## BeNa2GeSb2 (space group P3m1, no. 156)
AK13 results
theoretical Eg^dir: 1.807 eV

## Hg2Cd3S4Te(010) slab (space group Imm2, no. 44), 8.5 Å thick film
HISS results
theoretical Eg^dir: 1.553 eV

## ordered Ge0.75Si0.25 (space group P2_1/m, no. 11), under biaxial strain of +2% in the (001) plane
r2SCAN meta-GGA results
remark: doubtful: the gap is so narrow that the bands may be crossed or inverted
theoretical Eg^dir: 0.102 eV

## HfCu2MgTe4 (space group I-42m, no. 121), biaxially strained by -3% in the (001) plane, cell otherwise fixed
HSE06 hybrid DFT results
theoretical Eg^dir: 1.699 eV

## TiGeO4 (space group Cmmm), +1.5% uniaxial strain along [001]
DSH results
theoretical Eg^dir: 3.683 eV

## Sr2Ge3S8 (space group C2/m, no. 12)
GW (G0W0@HSE06) results
theoretical Eg^dir: 2.040 eV

## CaCd3O4 (space group Cmmm, no. 65)
LAK results
theoretical Eg^dir: 1.033 eV

## ordered Ca0.25Sr0.75S (space group P4/mmm, no. 123)
DD-r²SCANH results
theoretical Eg^dir: 4.282 eV

## OII-HfO2, uniaxial strain ε = -2% along [010]
HSE06 hybrid DFT results
theoretical Eg^dir: 4.729 eV
measured: unstrained HfO2 (phase not stated): smallest direct gap 5.9 eV

## Zn2In2O5 (space group P-3m1, no. 164), in the Sc2Zn2O5 lattice
rev-vdW-DF2 results
theoretical Eg^dir: 1.135 eV

## ordered Ga0.25Al0.75N (space group Amm2, no. 38), uniaxial strain ε = +1% along [100]
GW (G0W0@HSE06) results
theoretical Eg^dir: 4.968 eV
measured: Ga0.25Al0.75N (alloy, wurtzite, P63mc): band gap 5.25 eV (film, 300 K, deep-UV photoluminescence)

## AuNaICl (space group R3m, no. 160)
evGW@r²SCAN results
theoretical Eg^dir: 5.914 eV

## SnGeO4 (space group I-4m2), -1.6% biaxial strain in the (001) plane
GW (G0W0@r²SCAN) results
theoretical Eg^dir: 4.255 eV

## ordered In0.5Al0.5N (space group Pna2_1, no. 33)
DFT-LDA results
theoretical Eg^dir: 1.698 eV
measured: In0.5Al0.5N (alloy, wurtzite, P63mc): optical gap 2.56 eV (film, sputtered on sapphire, degenerate n-type 10^20-10^21 cm-3, Burstein-Moss shifted)

## Na2MgSnS4 (space group I-42m)
HSE06 hybrid DFT results
theoretical Eg^dir: 3.539 eV
harmonic average of the effective mass of holes over crystal directions: 0.791 m₀

## Mg2BaS3(010) slab (space group Immm, no. 71), 5.2 Å thick film
HSEsol results
theoretical Eg^dir: 3.831 eV